{"formula": "La₂Rh₅B₄", "sg": "Fmmm, no. 69", "xc": "r2SCAN", "atomic volume [Å^3/atom]": 14, "expt.": "volume 14.17 Å³/atom (diffraction)"}
{"formula": "K2Ag2NpS4", "sg": "C2/m", "xc": "r2SCAN", "largest magnetic moment from the spin density integrated over an atomic sphere [μB]": 2.99}
{"formula": "Mg3BN3", "sg": "P63/mmc", "case": "interstitial Mg, in the growth that favours it most", "xc": "r²SCAN with HSE06 band edges", "remark": "further charges may be stable", "formation energy ΔEf with the Fermi level at the center of the bandgap [eV]": 0.93}
{"formula": "HgCd₃Br₈", "sg": "R3̄m, no. 166", "xc": "r²SCAN+rVV10", "E_f [eV/atom]": -0.9}